At the DFT-PBEsol level, SnO2 in I4/m shows an average volume per atom of 15.2 A^3/atom. Measurements on SnO2 (P42/mnm) find a volume of 11.91 Å³/atom (diffraction). According to DFT-r2SCAN, Pb2In2RbCs in P4mm has an average volume per atom of 39.1 A^3/atom. At the DFT-r2SCAN level, In4RhSc5 in P4/mmm shows an average volume per atom of 21.2 A^3/atom. At the DFT-r2SCAN level, Sr3SiO5 in P4/ncc shows an average volume per atom of 14.5 A^3/atom. Measurements on it find a volume of 14.44 Å³/atom (diffraction).